First-principles data

When ErMn2Ge2 (space group I4/mmm) is calculated with r²SCAN, the atomic volume is 18 A^3/atom.

When InPd2Pt6 (space group C2/m, No. 12) is calculated with r²SCAN, the atomic volume is 16 A^3/atom.

We ran LDA on CaMgGe (space group P-62m) (+2.4% uniaxial strain along [0001]) and found that its atomic volume is 22 A^3/atom.

When Li2N4NdRe (space group Pmn2_1, No. 31) is calculated with r²SCAN, the atomic volume is 13 A^3/atom.

We ran r²SCAN on CoF6LiTl2 (space group Fm-3m, No. 225) and found that its atomic volume is 14 A^3/atom.

We ran PET-OMat-S (machine-learned potential) on Ti3Zr (space group P-6m2, No. 187) and found that its atomic volume is 19 A^3/atom.

When BO6Sc3 (space group Cmc2_1, No. 36) is calculated with r2SCAN+rVV10, the atomic volume is 10 A^3/atom.

We ran HISS on CsCl-type RuV (at p = 4 GPa) and found that its atomic volume is 13 A^3/atom. In experiments on RuV (Pm-3m) at ambient pressure, the volume is 13.37 Å³/atom (diffraction).